NiP2O6(110) slab in C2/c, terminated by Ni over half a layer of Ni and O
functional: r2SCAN+U
E_surf: 0.90 J/m²

BaNbNO2 in P4mm, on the lattice of SrNbNO2
functional: HSE06
theoretical VBM–CBM gap: 2.85 eV
observed: unstrained BaNbNO2 (alloy, Pm-3m): band gap = 1.8 eV (optical absorption edge)

MgAu2ZnAl in P3m1
functional: r2SCAN
elastic tensor component C11: 152 GPa
elastic tensor component C12: 65.7 GPa
elastic tensor component C13: 64.2 GPa
elastic tensor component C33: 220 GPa
elastic tensor component C44: 29.9 GPa
elastic tensor component C14: -3.1 GPa

Zr2Si in I4/mcm, at 300 K
functional: r2SCAN
remark: metallic, and in good metals electrons carry most of the heat; the lattice part leaves out scattering by electrons, so may be too high
electronic heat conductivity λ_e at 300 K by the Wiedemann–Franz–Lorenz law: 36 W m-1 K-1
phononic part of the thermal conductivity for heat flow along the crystallographic a axis: 32 W m-1 K-1
κ_L,b: 32 W m-1 K-1
lattice thermal conductivity κ_l in the c direction: 35 W m-1 K-1